SO2 (Aea2, 12 atoms per cell, 143 K, diffraction) | measured | cell volume V 221.4 Å³
HfO2 (cubic, Fm-3m, 12 atoms per cell) | measured | cell volume V 134.6 Å³
BiCoO3 (tetragonal perovskite, P4mm, Z = 1, 298 K) | measured | cell volume V 65.7 Å³
NaGa4 (I4/mmm, Z = 2, diffraction) | measured | cell volume V 201.7 Å³
CeRhAl4Si2 (KCu4S3 type, P4/mmm, Z = 1) | measured | cell volume V 142.6 Å³
Rb2LiFeF6 (R-3m, hexagonal axes, 60 atoms per cell, diffraction) | measured | cell volume V 862 Å³
C4H9N4Sb (P-1, 36 atoms per cell, 213 K, diffraction) | measured | cell volume V 392.2 Å³
NaHf2VF11 (C2/m, Z = 2, diffraction) | measured | cell volume V 427.5 Å³
SiC (6H, P63mc, 12 atoms per cell) | measured | cell volume V 125 Å³
H18PtC6N6Cl2 (P21/c, Z = 2, 120 K, diffraction) | measured | cell volume V 631.9 Å³
Li2CuW2O8 (P-1, 13 atoms per cell, diffraction) | measured | cell volume V 138.3 Å³
CdH8C6S2N6 (Pbcn, Z = 4, 296 K, diffraction) | measured | cell volume V 1100 Å³
Ba2FeMoO6 (tetragonal double perovskite, I4/mmm, 20 atoms per cell, 290 K, neutron diffraction) | measured | cell volume V 263 Å³
C10H7N (P-1, 72 atoms per cell, 293 K, diffraction) | measured | cell volume V 664.3 Å³
Ta (bcc, Im-3m, 2 atoms per cell, bulk) | measured | cell volume V 36.04 Å³
InSb (zincblende, F-43m, Z = 4) | measured | cell volume V 270.2 Å³
Ca10F2(PO4)6 (apatite, P63/m, 42 atoms per cell) | measured | cell volume V 522.4 Å³
La2GeI2 (R-3m, hexagonal axes, Z = 3, diffraction) | measured | cell volume V 562.7 Å³
NiSSb (NiSSb type, P213, Z = 4) | measured | cell volume V 203.3 Å³
Rb3BaBiP4O14 (P21, Z = 2, 273 K, diffraction) | measured | cell volume V 770.9 Å³
ZnH10C4N10Cl2 (C2/c, Z = 4, 120 K, diffraction) | measured | cell volume V 1194 Å³
Pd3Si (Pnma, 16 atoms per cell, diffraction) | measured | cell volume V 227.9 Å³
K2ReCl6 (Fm-3m, Z = 4, diffraction) | measured | cell volume V 958.9 Å³
C12H12CdN12 (P-1, 37 atoms per cell, 193 K, diffraction) | measured | cell volume V 430.6 Å³
Zr (β, bcc, Im-3m, 2 atoms per cell, high-temperature phase) | measured | cell volume V 47.28 Å³
ThFe3 (PuNi3 type, R-3m, hexagonal axes, Z = 9) | measured | cell volume V 589 Å³
C14H20N6NiS4 (P-1, 45 atoms per cell, 293 K, diffraction) | measured | cell volume V 531.2 Å³
GaP (F-43m, Z = 4, 300 K) | measured | cell volume V 161 Å³
Ba2CoCl6 (P21/c, 36 atoms per cell, diffraction) | measured | cell volume V 949.1 Å³
ZrSe2 (CdI2 type, P-3m1, 3 atoms per cell) | measured | cell volume V 75.71 Å³
Tm3Fe5O12 (garnet, Ia-3d, Z = 8, 298 K) | measured | cell volume V 1875 Å³
In(GaAu)2 (P63/mmc, 10 atoms per cell, powder X-ray diffraction) | measured | cell volume V 198.5 Å³